Q: What does r2SCAN give for Ta2Pt9Ag [P4/mmm]?
A: The field gradient Vzz (Ta) is -1.36 ×10²¹ V/m², the field gradient's asymmetry (Ta) is 0.00, the quadrupole coupling size (Ta) is 104 MHz, the highest NQR line (Ta) is 22.3 MHz, the field gradient Vzz (Ag) is 3.53 ×10²¹ V/m² and the field gradient's asymmetry (Ag) is 0.00.

Task: estimate the r2SCAN result for the lanthanum scandium phosphide LaScP [P4/nmm].
Answer: field gradient Vzz (La) -0.26 ×10²¹ V/m², field gradient's asymmetry (La) 0.00, quadrupole coupling size (La) 1.29 MHz, highest NQR line (La) 0.277 MHz, field gradient Vzz (Sc) -1.41 ×10²¹ V/m² and field gradient's asymmetry (Sc) 0.00

Task: estimate the r2SCAN+rVV10 result for C3H6Cl9N7OP6 [P-1].
Answer: field gradient Vzz (O) 15.1 ×10²¹ V/m², field gradient's asymmetry (O) 0.75, quadrupole coupling size (O) 9.37 MHz and highest NQR line (O) 2.58 MHz

Task: estimate the r2SCAN result for the iron rhodium sulfide FeRhS4 [P21/c].
Answer: field gradient Vzz (Fe) -2.62 ×10²¹ V/m², field gradient's asymmetry (Fe) 0.06, field gradient Vzz (Rh) -2.67 ×10²¹ V/m² and field gradient's asymmetry (Rh) 0.06

Task: estimate the r2SCAN result for InBO3 [Pnma].
Answer: field gradient Vzz (In) 4.95 ×10²¹ V/m², field gradient's asymmetry (In) 0.81, quadrupole coupling size (In) 92.4 MHz, highest NQR line (In) 14.5 MHz, field gradient Vzz (B) 2.90 ×10²¹ V/m² and field gradient's asymmetry (B) 0.06

Q: What does r2SCAN give for the rhodium palladium germanide RhPdGe2 [Pmn21]?
A: The field gradient Vzz (Rh) is -3.30 ×10²¹ V/m², the field gradient's asymmetry (Rh) is 0.71, the field gradient Vzz (Pd) is 4.67 ×10²¹ V/m², the field gradient's asymmetry (Pd) is 0.15, the quadrupole coupling size (Pd) is 74.5 MHz and the highest NQR line (Pd) is 22.3 MHz.

Task: estimate the r2SCAN+rVV10 result for CsTlGeBr2Cl2 [I4mm].
Answer: field gradient Vzz (Ge) -2.45 ×10²¹ V/m², field gradient's asymmetry (Ge) 0.00, quadrupole coupling size (Ge) 11.6 MHz, highest NQR line (Ge) 1.94 MHz, field gradient Vzz (Cl) 12.5 ×10²¹ V/m² and field gradient's asymmetry (Cl) 0.09

Q: What does r2SCAN give for Ca6N3HBr2 [P-3m1]?
A: The field gradient Vzz (H) is 0.007 ×10²¹ V/m², the field gradient's asymmetry (H) is 0.00, the quadrupole coupling size (H) is 0.0005 MHz, the highest NQR line (H) is 0.0003 MHz, the field gradient Vzz (Br) is 10.9 ×10²¹ V/m² and the field gradient's asymmetry (Br) is 0.00.

Q: What does r2SCAN give for Ti2VNiIr2Al2 [P-4m2]?
A: The field gradient Vzz (Ti) is -0.30 ×10²¹ V/m², the field gradient's asymmetry (Ti) is 0.38, the quadrupole coupling size (Ti) is 1.80 MHz, the highest NQR line (Ti) is 0.379 MHz, the field gradient Vzz (V) is 0.38 ×10²¹ V/m² and the field gradient's asymmetry (V) is 0.09.

Q: What does r2SCAN give for the Ba-Mg-Ag compound BaMgAg3 [P63/mmc]?
A: The field gradient Vzz (Ba) is -2.48 ×10²¹ V/m², the field gradient's asymmetry (Ba) is 0.00, the quadrupole coupling size (Ba) is 14.1 MHz, the highest NQR line (Ba) is 7.07 MHz, the field gradient Vzz (Mg) is -0.03 ×10²¹ V/m² and the field gradient Vzz (Ag) is -9.01 ×10²¹ V/m².

Q: What does r2SCAN give for the rubidium cerium ruthenium hydride RbCeRuH6 [F-43m]?
A: The field gradient Vzz (Rb) is 0.00 ×10²¹ V/m², the field gradient Vzz (Ce) is 0.00 ×10²¹ V/m², the field gradient Vzz (Ru) is 0.00 ×10²¹ V/m², the field gradient Vzz (H) is 0.84 ×10²¹ V/m², the field gradient's asymmetry (H) is 0.04 and the quadrupole coupling size (H) is 0.058 MHz.

Task: estimate the r2SCAN result for NdAuSn [P63mc].
Answer: field gradient Vzz (Sn) 8.80 ×10²¹ V/m² and field gradient's asymmetry (Sn) 0.00

Task: estimate the r2SCAN result for Ga [Cmcm].
Answer: field gradient Vzz (Ga) 3.21 ×10²¹ V/m², field gradient's asymmetry (Ga) 0.31, quadrupole coupling size (Ga) 13.3 MHz and highest NQR line (Ga) 6.74 MHz
As measured, Ga (Cmce) has a field gradient asymmetry of 0.171 (for Ga, at 285 K, by nuclear quadrupole resonance) and a quadrupole coupling of 21.648 MHz (for Ga, for ⁶⁹Ga, at 285 K, by nuclear quadrupole resonance).

Task: estimate the r2SCAN result for the iron phosphide FeP3 [Im-3].
Answer: field gradient Vzz (Fe) 7.77 ×10²¹ V/m², field gradient's asymmetry (Fe) 0.00, field gradient Vzz (P) -5.78 ×10²¹ V/m² and field gradient's asymmetry (P) 0.78

Task: estimate the r2SCAN result for KLa(SO4)2·H2O [P3221].
Answer: field gradient Vzz (S) 0.28 ×10²¹ V/m², field gradient's asymmetry (S) 0.39, quadrupole coupling size (S) 0.462 MHz and highest NQR line (S) 0.237 MHz

Task: estimate the r2SCAN result for the La-Ir-Pd compound LaIrPd [Imma].
Answer: field gradient Vzz (La) 1.32 ×10²¹ V/m², field gradient's asymmetry (La) 0.71, quadrupole coupling size (La) 6.58 MHz, highest NQR line (La) 1.33 MHz, field gradient Vzz (Pd) -12.8 ×10²¹ V/m² and field gradient's asymmetry (Pd) 0.13

Q: What does r2SCAN give for the Hf-Ru compound Hf3Ru [Immm]?
A: The field gradient Vzz (Ru) is -4.14 ×10²¹ V/m², the field gradient's asymmetry (Ru) is 0.52, the quadrupole coupling size (Ru) is 46.1 MHz and the highest NQR line (Ru) is 13.2 MHz.

Task: estimate the r2SCAN result for Sr2Mg2Al15 [R-3m].
Answer: field gradient Vzz (Sr) 1.21 ×10²¹ V/m², field gradient's asymmetry (Sr) 0.00, quadrupole coupling size (Sr) 8.89 MHz, highest NQR line (Sr) 1.48 MHz, field gradient Vzz (Mg) 0.16 ×10²¹ V/m² and field gradient's asymmetry (Mg) 0.00

Q: What does r2SCAN give for the Mg-Ag-Ga compound MgAg6Ga [P-1]?
A: The field gradient Vzz (Mg) is 1.66 ×10²¹ V/m², the field gradient's asymmetry (Mg) is 0.08, the quadrupole coupling size (Mg) is 7.98 MHz, the highest NQR line (Mg) is 2.39 MHz, the field gradient Vzz (Ga) is 8.04 ×10²¹ V/m² and the field gradient's asymmetry (Ga) is 0.10.

Q: What does r2SCAN+rVV10 give for the radium strontium magnesium antimonide RaSrMgSb2 [Cmc21]?
A: The field gradient Vzz (Ra) is 12.9 ×10²¹ V/m², the field gradient's asymmetry (Ra) is 0.63, the field gradient Vzz (Sr) is 3.29 ×10²¹ V/m², the field gradient's asymmetry (Sr) is 0.25, the quadrupole coupling size (Sr) is 24.2 MHz and the highest NQR line (Sr) is 4.02 MHz.

Task: estimate the r2SCAN result for the Zr-Cu-Al compound ZrCu7Al5 [Imm2].
Answer: field gradient Vzz (Zr) 1.17 ×10²¹ V/m², field gradient's asymmetry (Zr) 0.55, quadrupole coupling size (Zr) 4.97 MHz and highest NQR line (Zr) 1.42 MHz

Q: What does r2SCAN+rVV10 give for C2H6MgO6 [Pbca]?
A: The field gradient Vzz (Mg) is -0.46 ×10²¹ V/m², the field gradient's asymmetry (Mg) is 0.79, the quadrupole coupling size (Mg) is 2.23 MHz, the highest NQR line (Mg) is 0.611 MHz, the field gradient Vzz (C) is 4.44 ×10²¹ V/m² and the field gradient's asymmetry (C) is 0.49.

Q: What does r2SCAN give for the barium magnesium boride BaMgB12 [Fm-3m]?
A: The field gradient Vzz (Ba) is 0.00 ×10²¹ V/m², the field gradient Vzz (Mg) is 0.00 ×10²¹ V/m², the field gradient Vzz (B) is -1.15 ×10²¹ V/m², the field gradient's asymmetry (B) is 0.10, the quadrupole coupling size (B) is 1.13 MHz and the highest NQR line (B) is 0.567 MHz.

Q: What does r2SCAN give for SrZn2Ga2 [I4/mmm]?
A: The field gradient Vzz (Sr) is 2.37 ×10²¹ V/m², the field gradient's asymmetry (Sr) is 0.00, the quadrupole coupling size (Sr) is 17.5 MHz, the highest NQR line (Sr) is 2.91 MHz, the field gradient Vzz (Zn) is -1.96 ×10²¹ V/m² and the field gradient's asymmetry (Zn) is 0.00.

Task: estimate the r2SCAN result for the Ti-Co-In compound Ti5Co6In [Cmmm].
Answer: field gradient Vzz (In) -2.32 ×10²¹ V/m², field gradient's asymmetry (In) 0.28, quadrupole coupling size (In) 43.3 MHz and highest NQR line (In) 7.17 MHz

Q: What does r2SCAN give for CaCo2P2 [I4/mmm]?
A: The field gradient Vzz (Ca) is -0.97 ×10²¹ V/m², the field gradient's asymmetry (Ca) is 0.00, the quadrupole coupling size (Ca) is 0.956 MHz, the highest NQR line (Ca) is 0.205 MHz, the field gradient Vzz (Co) is -2.14 ×10²¹ V/m² and the field gradient's asymmetry (Co) is 0.00.

Q: What does r2SCAN+rVV10 give for Cs2EuAt4 [I4/mmm]?
A: The field gradient Vzz (Cs) is -2.14 ×10²¹ V/m², the field gradient's asymmetry (Cs) is 0.00, the quadrupole coupling size (Cs) is 0.177 MHz, the highest NQR line (Cs) is 0.038 MHz, the field gradient Vzz (Eu) is -2.64 ×10²¹ V/m² and the field gradient's asymmetry (Eu) is 0.00.

Task: estimate the r2SCAN result for Y3Fe2Ge3 [Cmcm].
Answer: field gradient Vzz (Fe) 1.64 ×10²¹ V/m² and field gradient's asymmetry (Fe) 0.58

Task: estimate the r2SCAN result for the lanthanum iron palladium germanide La3Fe2Pd2Ge4 [Immm].
Answer: field gradient Vzz (Fe) 0.72 ×10²¹ V/m², field gradient's asymmetry (Fe) 0.27, field gradient Vzz (Pd) 18.4 ×10²¹ V/m², field gradient's asymmetry (Pd) 0.02, quadrupole coupling size (Pd) 293 MHz and highest NQR line (Pd) 88.0 MHz

Task: estimate the r2SCAN result for double perovskite Sr2CaTeO6.
Answer: field gradient Vzz (Sr) -4.60 ×10²¹ V/m², field gradient's asymmetry (Sr) 0.40, quadrupole coupling size (Sr) 33.9 MHz, highest NQR line (Sr) 5.58 MHz, field gradient Vzz (Ca) 0.40 ×10²¹ V/m² and field gradient's asymmetry (Ca) 0.38

Q: What does r2SCAN give for Sr2Rh3As2 [C2/m]?
A: The field gradient Vzz (Sr) is -7.62 ×10²¹ V/m², the field gradient's asymmetry (Sr) is 0.63, the quadrupole coupling size (Sr) is 56.2 MHz, the highest NQR line (Sr) is 9.06 MHz, the field gradient Vzz (As) is -6.72 ×10²¹ V/m² and the field gradient's asymmetry (As) is 0.53.

Task: estimate the r2SCAN result for the yttrium titanium aluminum nitride Y2TiAlN [P4/mmm].
Answer: field gradient Vzz (Y) -9.50 ×10²¹ V/m², field gradient's asymmetry (Y) 0.39, field gradient Vzz (Ti) -11.9 ×10²¹ V/m², field gradient's asymmetry (Ti) 0.00, quadrupole coupling size (Ti) 71.0 MHz and highest NQR line (Ti) 15.2 MHz